Computed values

Task: estimate the r2SCAN shifted to the HSE06 gap result for CoSF (space group P2/m).
Answer: index of refraction at 589 nm for light polarized 18° from the c-axis 2.38, RI at 589 nm (along b) 2.84 and n(589 nm) at 11° from the a axis 3.20

Task: estimate the r2SCAN with HSE06 band edges result for V_{O} in FMoO4Tm (space group C2/m, #12) (8j site at (0.21, 0.31, 0.16), most favorable growth conditions for the defect) (remark: further charges may be stable).
Answer: E_form at the VBM (q = +2) -5.09 eV, E_form at the VBM (q = +1) -1.73 eV, E_form at the VBM (q = 0) 3.00 eV and E_form at the VBM (q = -1) 8.04 eV

Q: What does r2SCAN+U give for SrLa15Ni8O24F16 (space group P1)?
A: The shear modulus is 48 GPa and the elastic modulus is 125 GPa.

Task: estimate the TM result for β-BW (under uniaxial strain of -0.5% in the [001] direction).
Answer: V/N 10.3 Å³/atom
Experiment gives unstrained BW (I41/amd) a volume of 10.27 Å³/atom (diffraction).

Task: estimate the rev-vdW-DF2 result for CuNi4Rh3 (space group P4/mmm, #123).
Answer: formation energy 0.05 eV/atom

Q: What does r²SCAN give for Ca2Rh3Al9 (space group C2/c)?
A: The average net Bader charge per Ca atom is 1.29 e, the average net Bader charge per Rh atom is -4.09 e and the average net Bader charge per Al atom is 1.08 e.

Task: estimate the r²SCAN result for AgBiS4Sn2 (space group P2/m, #10).
Answer: shear modulus 25.0 GPa, elastic modulus 66.4 GPa, Poisson's ratio ν 0.33, density 6.07 g cm⁻³, hydrostatic bulk modulus 63.2 GPa and universal anisotropy index (5G_V/GR + KV/KR − 6) 0.90

Q: What does r²SCAN give for Ta3NbMn4Co8Sb8 (space group R3m)?
A: The density is 9.31 g cm⁻³, the decomposition energy (negative if stable) is 4 meV per atom, the E_coh is 4.49 eV/atom and the density of states at the Fermi level is 0.42 per eV per atom.

Q: What does r²SCAN give for β-BaO6P2?
A: The V/N is 14.1 Å³/atom.
In experiments on it, the volume is 14.08 Å³/atom (diffraction).

Task: estimate the r²SCAN result for PdPt2Rh (space group R-3m, #166).
Answer: real part of the dielectric constant at a wavelength of 633 nm -23 and ε″(633 nm) 24

Q: What does r2SCAN+rVV10 shifted to the HSE06 gap give for Ga2Te2BrCl (space group Cm)?
A: The calculated absorption onset energy minus bandgap is 0.61 eV, the direct optical absorption onset E_onset at 10 μm⁻¹ is 3.22 eV, the absorption coefficient at 589 nm from direct transitions is 0.039 per μm and the photovoltaic efficiency limit of a 0.5 μm film from direct optical transitions is 9.6 %.

Task: estimate the r2SCAN+rVV10 result for Ge2Se2SnTe2 (space group C2/m, #12) (remark: doubtful: it relaxed to a cell whose proportions differ from the given one's by over 8%).
Answer: V/N 28.1 Å³/atom

Q: What does r²SCAN give for Al3Si (space group Pm-3m, #221) (remark: metallic, and in good metals electrons carry most of the heat)?
A: The electronic thermal conductivity from the Wiedemann–Franz law at 300 K is 150 W/m·K, the ratio of bulk to shear moduli (K/G) is 3.92, the longitudinal wave velocity is 6.34 km/s, the transverse elastic wave velocity vt is 2.77 km/s, the average speed of sound is 3.12 km/s, the Debye temperature θD is 375 K and the minimum phonon thermal conductivity is 1.1 W/m·K.

Task: estimate the r2SCAN with HSE06 band edges result for a vanadium self-interstitial in BaO21V8 (space group P-1, #2) (remark: further charges may be stable).
Answer: number of unpaired spins in charge state +5 0.00 and number of unpaired spins in charge state +4 1

Task: estimate the r²SCAN result for Cu2MgSc (space group P4/mmm, #123).
Answer: formation energy -0.17 eV/atom

Q: What does r²SCAN give for IrSeSn (space group P2_1/c, #14)?
A: The ν of the strongest IR band is 168 cm^-1, the maximum IR mode intensity is 252 km/mol, the sum of infrared (IR) band intensities is 851 km/mol and the highest LO frequency of the IR-active modes is 258 cm^-1.

Task: estimate the GGA-PBEsol result for CuRhTi (space group C2/c, #15) (+4.5% biaxial strain in (010), no Poisson relaxation) (remark: without LO-TO splitting).
Answer: highest Γ-point phonon frequency 239 cm^-1

Q: What does r²SCAN give for H_{i} in non-crystalline InGaZnO4 (arithmetic mean over sites) (remark: the same calculation in HSE06 failed its lab check; a learned potential made the glass; only 5 of 12 sites gave a value)?
A: The transition level ε(+/−) measured from the VBM is 2.44 eV.

Task: estimate the HSE result for AlCu2Ga5La2 (space group Amm2, #38).
Answer: calculated E_gap 0.00 eV

Q: What does MVS give for AlNbNiRu (space group I-4m2, #119)?
A: The density of electronic states g(E) within roughly 0.2 eV on either side of the Fermi level is 0.674 states/eV per atom and the average vF is 2.385 10⁵ m/s.

Task: estimate the HSE result for CrPt2Cd (space group P4/mmm).
Answer: calculated E_gap 0.00 eV

Q: What does r²SCAN give for LiNa3Se4 (space group Amm2, #38)?
A: The formation energy is -0.91 eV/atom.

Task: estimate the r2SCAN with HSE06's shift result for non-crystalline IGTO (In:Sn:Ga = 54:37:9) (remark: a learned potential made the glass).
Answer: refractive index at 633 nm 2.087

Task: estimate the r²SCAN result for BaIrAl6 (space group P4/mmm).
Answer: bare Drude plasma energy 4.83 eV, lowest unscreened intraband plasma energy over electric-field directions 3.45 eV, lowest plasmon energy 12.92 eV, negative of the ratio of the real to the imaginary part of the permittivity at 633 nm 0.05, solar-weighted absorptance of an optically thick sample 39 % and luminous transmittance T_lum for a 10 nm thin film 31 %

Q: What does r²SCAN give for CoGa2Ir2MgTi2 (space group P-4m2, #115)?
A: The bulk elastic modulus is 177 GPa.

Q: What does r²SCAN give for MnPd12Pt3 (space group P4/mmm, #123)?
A: The magnetic moment per atom is 0.56 μ_B/atom.

Q: What does PBEsol ΔSCF, scaled to measurement give for BaSr(CN2)2 (space group P4/nbm) (site: Ba)?
A: The estimated lowest 4f→5d absorption energy of Ce³⁺ is 2.80 eV.

Task: estimate the r²SCAN result for ScSn12Sr3 (space group P4/mmm, #123).
Answer: shear modulus 23.9 GPa, elastic modulus 61.5 GPa, Poisson's ratio ν 0.29, density 6.57 g cm⁻³, hydrostatic bulk modulus 48.3 GPa and universal anisotropy index (5G_V/GR + KV/KR − 6) 0.26

Q: What does r²SCAN give for InPd2SbTi2 (space group I-42d, #122)?
A: The mean Bader basin volume V_Bader of Ti is 11.8 Å3, the mean Bader basin volume V_Bader of Pd is 23.0 Å3, the mean Bader basin volume V_Bader of In is 22.3 Å3 and the mean Bader basin volume V_Bader of Sb is 25.6 Å3.

Task: estimate the HSEsol result for YAu3 (space group Pmmn).
Answer: formation energy -0.73 eV/atom

Q: What does r2SCAN+rVV10 with HSE06 band edges give for V_{Zn} in CdTe4Zn3 (space group P-43m, #215) (growth conditions most conducive to defect formation) (remark: further charges may be stable)?
A: The formation energy ΔEf with the Fermi level at the center of the bandgap is 0.53 eV.

Task: estimate the r²SCAN result for Ir2MgW (space group P4/mmm, #123).
Answer: V/N 15.0 Å³/atom